| compound | symmetry | system | functional | remark | result | measured |
|---|---|---|---|---|---|---|
| La₅BiS₄ | C2/m, monoclinic | - | r2SCAN+rVV10 | - | volume per atom 27 A^3/atom | - |
| VTeI | P2₁/m, monoclinic | - | PBEsol+DMFT | - | maximum dynamically screened moment of a d shell in the paramagnetic state 2.219 μB; maximum instantaneous local moment of a d shell 2.654 μB | - |
| V₂FeNi₅ | Pbam, orthorhombic | - | r2SCAN | - | number of electrons in occupied 3d states per V atom 3.9; occupied V 3d band center relative to the Fermi level -2.67 eV; number of electrons in occupied 3d states per Fe atom 6.8; occupied Fe 3d band center relative to the Fermi level -3.03 eV; number of electrons in occupied 3d states per Ni atom 8.8; occupied Ni 3d band center relative to the Fermi level -2.43 eV | - |
| FeNiAs | Pm | - | r2SCAN | - | noncollinear stabilization energy relative to the most stable collinear configuration 0.0 meV per magnetic atom; energy lowering due to spin noncollinearity with the structure frozen 0.0 meV per magnetic atom; noncoplanar energy gain ΔE vs. the lowest collinear or coplanar spin arrangement 0.0 meV per magnetic atom; energy gain of the lowest magnetic state found (collinear or noncollinear) over the trial's own order 0.0 meV per magnetic atom; net magnetization per magnetic atom after relaxation of the spin directions 0.00 μB; μ₀M (noncollinearity allowed) 0.00 T | - |
| Gd₂HfO₅ | Pnma, orthorhombic | - | r2SCAN and HSE06 | - | maximum polar-mode LO frequency ωLO 772 cm⁻¹ | - |
| Tl₂CdO₂ | R3̄m, rhombohedral | - | DD-r2SCANH with spin-orbit coupling | - | computed energy band gap 1.4 eV | - |
| CrN₂ | P6̄m2, hexagonal | p-type carriers | HSE06 with spin–orbit coupling | - | maximum power factor per unit relaxation time (PF/τ) at 300 K 4.4 ×10¹⁰ W/(m K² s); maximum power factor per unit relaxation time (PF/τ) at 600 K 14 ×10¹⁰ W/(m K² s); maximum power factor per unit relaxation time (PF/τ) at 900 K 29 ×10¹⁰ W/(m K² s) | - |
| Cu₂HgSiSe₃S | Cm, monoclinic | - | r2SCAN | - | stiffness coefficient c11 109 GPa; stiffness coefficient c12 36.9 GPa; stiffness coefficient c13 58.3 GPa; stiffness coefficient c22 121 GPa; stiffness coefficient c23 57.6 GPa; stiffness coefficient c33 86.2 GPa | - |
| half-Heusler ZrNiSn | F4̄3m, cubic | - | HSE06+D3 | - | bulk modulus K 148 GPa | - |
| HfZnGe₂ | P4/nmm, tetragonal | - | r2SCAN | - | volume-normalized absorption cross section of a small nanosphere in water (400–700 nm) 10 μm²/μm³; volume-normalized absorption cross section of a small nanosphere in water (700–1350 nm) 4.1 μm²/μm³ | - |
| Ag₂CdSiSe₂S₂ | C2, monoclinic | V_Cd | DD-RSH-CAM | further charges may be stable | transition level ε(2+/0) measured from the VBM 0.22 eV; transition level ε(2+/0) measured down from the CBM 1.93 eV; transition level ε(0/2−) measured from the VBM 0.82 eV; transition level ε(0/2−) measured down from the CBM 1.34 eV | - |
| ScHf2InN | P4/mmm | - | r2SCAN | - | mean atoms-in-molecules (AIM) charge on Sc 1.42 e; mean atoms-in-molecules (AIM) charge on Hf 1.15 e; mean atoms-in-molecules (AIM) charge on In -1.62 e; mean atoms-in-molecules (AIM) charge on N -2.11 e | - |
| Sc₂Pt₂GaGe₃ | Cm, monoclinic | - | r2SCAN | - | reflectance at 450 nm 50 %; reflectance at 550 nm 52 %; reflectance at 633 nm 52 %; reflectance at 650 nm 52 % | - |
| BaTb₂PdO₅ | P4/mbm, tetragonal | - | r2SCAN | - | ε∞ 5.12; ionic part of the relative permittivity 17.6; refraction index 2.26; birefringence Δn 0.128; optical reflectivity at photon energies below Eg 0.150; clamped-ion polarisability 17.4 Å³ per formula unit | - |
| LaNi₃As₂ | C2/m, monoclinic | - | r2SCAN | - | reflectance at 450 nm 44 %; reflectance at 550 nm 48 %; reflectance at 633 nm 48 %; reflectance at 650 nm 48 % | - |
| Ta2WOs | Fm-3m | - | Eliashberg theory (on r2SCAN's linear response, with PBEsol's spin-orbit correction) | - | electronic heat capacity coefficient calculated with r2SCAN, after any correction for spin-orbit interaction 2.75 mJ/(mol K²); Tc (anisotropic Eliashberg, r2SCAN, any SOC correction included) 0.0 K; r2SCAN e-ph coupling parameter λ (incl. SOC correction, if any) 0.14; isotropic Eliashberg Tc (r2SCAN, SOC-corrected where applicable) 0.0 K; electron–phonon coupling constant times mean square phonon energy 59.3 meV²; logarithmic average phonon frequency ω_log in r2SCAN, including any spin-orbit correction 18.3 meV | - |
| β-GaSe | - | free carriers (electrons) | HSE06 with spin–orbit coupling | - | maximum power factor per unit relaxation time (PF/τ) at 300 K 28 ×10¹⁰ W/(m K² s); maximum power factor per unit relaxation time (PF/τ) at 600 K 66 ×10¹⁰ W/(m K² s); maximum power factor per unit relaxation time (PF/τ) at 900 K 110 ×10¹⁰ W/(m K² s) | - |
| Pu₂Ir₃Al | R3̄m, rhombohedral | - | r2SCAN | - | number of electrons in occupied 6d states per Pu atom 2.5; occupied Pu 6d band center relative to the Fermi level -3.19 eV; number of electrons in occupied 5f states per Pu atom 5.3; occupied Pu 5f band center relative to the Fermi level -1.26 eV; number of electrons in occupied 5d states per Ir atom 7.9; occupied Ir 5d band center relative to the Fermi level -2.90 eV | - |
| ordered Mg₀.₅Cd₀.₅Se₀.₅Te₀.₅ | R3m, rhombohedral | - | PBEsol | without LO-TO splitting | ω_max(Γ) 246 cm⁻¹ | - |
| Ba₂MgSb₂ | Ibam, orthorhombic | - | r2SCAN+rVV10 | - | per-axis rms displacement of Ba atoms from equilibrium at 298 K 0.124 Å; per-axis rms displacement of Mg atoms from equilibrium at 298 K 0.117 Å; per-axis rms displacement of Sb atoms from equilibrium at 298 K 0.116 Å | - |
| AgAlₓGa₁₋ₓSe₂ (x = 0.625) | I4̄2d, tetragonal | random solid solution | r2SCAN | - | mixing energy per atom (ΔE_mix) 0.8 meV/atom; regular-solution coefficient of the mixing energy 0.013 eV per shared site; density 5.19 g/cm3; excess volume over the linear Vegard interpolation between end members 0.0 % | - |
| scheelite-type SrMoO₄ | I4₁/a, tetragonal | - | r2SCAN+U | - | volume per atom 15 A^3/atom | volume = 14.64 Å³/atom (298 K, diffraction) |
| ScNi₂Ge₃ | I4/mmm, tetragonal | - | HSE06 | doubtful: it includes the strain energy of another functional's geometry | E_f -0.5 eV per atom | - |
| half-Heusler MgNiSb | - | - | r2SCAN+rVV10 | - | degree of elongation of the equilibrium particle shape 1; Wulff shape flatness 1; largest {hkl} Wulff area fraction 44 %; average surface energy γ_avg of the Wulff particle 1.306 J m⁻²; energy of formation of a 5 nm nanocrystal -0.249 eV per atom; degree of sphericity of the equilibrium crystal habit 0.96 | - |
| TiVO4 | I-4m2 | - | LDA | - | computed energy band gap 0.0 eV | - |
| Rb₃AuSe₂ | R3̄c, rhombohedral | - | r2SCAN+rVV10 | - | n-type DOS effective mass 0.48 m0; conduction band effective density of states Nc at 300 K 8.3e+18 per cm³; spacing of the two lowest CBs 0.94 eV; hole effective mass 9.3 m0; valence-band density-of-states effective mass 13 m0; valence-band effective DOS at 300 K 1.1e+21 per cm³ | - |
| BaP₈ | P1̄, triclinic | V_P, site 2i at 0.1 0.38 0.67 | r2SCAN with HSE06 band edges | further charges may be stable | N_unpaired (q = +1) 0.00; N_unpaired (q = 0) 1; N_unpaired (q = -1) 0.00 | - |
| GdAg₁₈Rh₅F₃₆ | P1̄, triclinic | - | HSE06 | - | computed energy band gap 2.8 eV | - |
| BN | P6̄m2, hexagonal | free carriers (electrons) | r2SCAN with spin–orbit coupling | - | 900 K Seebeck coefficient when doped to 1e+18 carriers per cubic centimeter -801 μV/K; 900 K Seebeck coefficient when doped to 1e+19 carriers per cubic centimeter -603 μV/K; 900 K Seebeck coefficient when doped to 1e+20 carriers per cubic centimeter -406 μV/K; 900 K Seebeck coefficient when doped to 1e+21 carriers per cubic centimeter -215 μV/K | - |
| Ba2LaInTe4 | P2/m | - | r2SCAN+rVV10 | - | me* along b 0.32 m0; [101]-direction electron mass 0.34 m0; [101̄]-direction electron mass 3.4 m0 | - |
| ThOTe | P4/nmm | (001) surface, ending in Te over Th, from the bulk band edges | r2SCAN | - | VBM depth below vacuum 5.8 eV | - |
| veszelyite (Cu₂Zn(PO₄)(OH)₃·2H₂O) | - | - | r2SCAN | - | first-neighbor distance r(H–O) 0.97 Å; first-neighbor distance r(P–O) 1.54 Å; first-neighbor distance r(Cu–O) 1.93 Å; first-neighbor distance r(Zn–O) 1.93 Å | - |